Calculated properties

Task: estimate the r2SCAN result for AgInGe2O6 (C2/c).
Answer: calculated least direct gap 0.74 eV

Q: What does r2SCAN give for YNbRh2Bi2 (Pmn2_1)?
A: The calculated least direct gap is 0.93 eV and the calculated band gap with spin-orbit coupling is 0.65 eV.

Task: estimate the r2SCAN+rVV10 result for KZnPdCl6 (C2).
Answer: calculated least direct gap 0.87 eV

Task: estimate the HSE06 result for Rb3CeTb3Se8 (R-3m) (remark: 4f levels left out).
Answer: calculated least direct gap 2.02 eV

Q: What does HSE06 give for Rb3U2PuTe6 (C2/m)?
A: The calculated least direct gap is 1.41 eV.

Task: estimate the HSE06 result for Tl3Mg2Cl7 (Cmmm).
Answer: calculated least direct gap 4.71 eV, calculated band gap with spin-orbit coupling 4.24 eV and calculated least direct gap with spin-orbit coupling 4.47 eV

Q: What does HSE06 give for C19H15N3OS (P2_1)?
A: The calculated least direct gap is 3.38 eV and the calculated band gap with spin-orbit coupling is 3.38 eV.

Task: estimate the r2SCANh result for TiGeWO6 (P1).
Answer: calculated least direct gap 2.38 eV, calculated band gap with spin-orbit coupling 2.30 eV, density 6.25 g/cm³ and energy above competing phases 57 meV/atom

Task: estimate the HSE06 result for CaYAuTe3 (Cmcm).
Answer: calculated least direct gap 1.31 eV, calculated band gap with spin-orbit coupling 0.96 eV and calculated least direct gap with spin-orbit coupling 1.10 eV

Q: What does HSE06 give for Na3YNp2S6 (C2/m)?
A: The calculated least direct gap is 1.77 eV.

Experiment gives Mo0.5W0.5Se2 (monolayer, P63/mmc) an optical gap of 1.65 eV (monolayer, 12 K, photoluminescence). Experiment gives WMoSe4 (alloy, P63/mmc) a smallest direct gap of 1.56 eV (optical absorption at room temperature).
Q: What does HSE06 give for WMoSe4 (Cmm2)?
A: The calculated least direct gap is 1.86 eV, the calculated band gap with spin-orbit coupling is 1.45 eV and the calculated least direct gap with spin-orbit coupling is 1.63 eV.

Q: What does r2SCAN+U give for CeICl (P6_3mc)?
A: The calculated least direct gap is 0.72 eV.

Task: estimate the HSE06 result for ScB3O6 (Ibam).
Answer: calculated least direct gap 5.86 eV

In experiments on Li2WO4 (R-3), the optical gap is 4.1 eV (direct-transition Tauc fit, Kubelka-Munk Tauc plot).
Task: estimate the PBE0 result for Li2WO4 (R-3).
Answer: calculated least direct gap 7.72 eV, calculated band gap with spin-orbit coupling 7.64 eV and density 4.54 g/cm³

Task: estimate the GW (G₀W₀@r2SCAN) result for SmVO4 (I4_1/amd) (remark: 4f levels left out).
Answer: calculated least direct gap 5.25 eV, quasiparticle weight at valence top 0.75 and quasiparticle weight at conduction bottom 0.77

When Ag2O (Pn-3m) is measured, the band gap is 1.35 eV (approximate) and the band gap is 1.2 eV.
Q: What does HSE06 give for Ag2O (Cmcm)?
A: The calculated least direct gap is 1.99 eV and the calculated band gap with spin-orbit coupling is 0.84 eV.

Q: What does GW (G₀W₀@r2SCAN) give for Zn3Ti2O7 (Cmc2_1)?
A: The calculated least direct gap is 4.57 eV, the quasiparticle weight at conduction bottom is 0.73, the calculated band gap with spin-orbit coupling is 4.50 eV and the calculated least direct gap with spin-orbit coupling is 4.57 eV.

Task: estimate the HSE06 result for AgPuCl4 (C2/m).
Answer: calculated least direct gap 3.26 eV

Task: estimate the r2SCAN result for Tl2Sr3O6 (Pbam).
Answer: calculated least direct gap 1.12 eV and calculated band gap with spin-orbit coupling 1.11 eV

Task: estimate the HSE06 result for C12H11ClN4O (P-1).
Answer: calculated least direct gap 3.93 eV and calculated band gap with spin-orbit coupling 3.84 eV

Q: What does r2SCANh give for Ba6Al4(B6O13)(B6O14)(BO3)2 (P-1)?
A: The calculated least direct gap is 6.02 eV.

Task: estimate the HSE06 result for RbMnBr2Cl (R-3m).
Answer: calculated least direct gap 4.64 eV

Task: estimate the r2SCAN+rVV10 result for Ga3SbSeS2 (Cm).
Answer: calculated least direct gap 0.73 eV

Task: estimate the HSE06 result for Al2SeSBr2 (Cm).
Answer: calculated least direct gap 4.12 eV, calculated band gap with spin-orbit coupling 4.00 eV and calculated least direct gap with spin-orbit coupling 4.00 eV

Task: estimate the HSE06 result for AuAlTe2 (Ibam).
Answer: calculated least direct gap 1.41 eV, calculated band gap with spin-orbit coupling 1.34 eV and calculated least direct gap with spin-orbit coupling 1.34 eV

Task: estimate the HSE06 result for YRhO3 (C2/c).
Answer: calculated least direct gap 2.62 eV and calculated band gap with spin-orbit coupling 2.61 eV

Task: estimate the r2SCAN+rVV10 result for SrAg2Te2 (P-3m1).
Answer: calculated least direct gap 1.38 eV and calculated band gap with spin-orbit coupling 1.17 eV

Task: estimate the HSE06 result for CaBi3O4Br3 (I4mm).
Answer: calculated least direct gap 1.89 eV, calculated band gap with spin-orbit coupling 1.51 eV and calculated least direct gap with spin-orbit coupling 1.60 eV

Q: What does HSE06 give for Al4Si3N8 (P3m1)?
A: The calculated least direct gap is 3.74 eV.

Task: estimate the HSE06 result for Fe2V3O8 (Cmc21).
Answer: calculated least direct gap 1.72 eV

Q: What does HSE06 give for Y6MnSn2S14 (P3)?
A: The calculated least direct gap is 2.51 eV and the calculated band gap with spin-orbit coupling is 2.50 eV.

Task: estimate the HSE06 result for LiAgCdSnSe4 (Pc).
Answer: calculated least direct gap 1.74 eV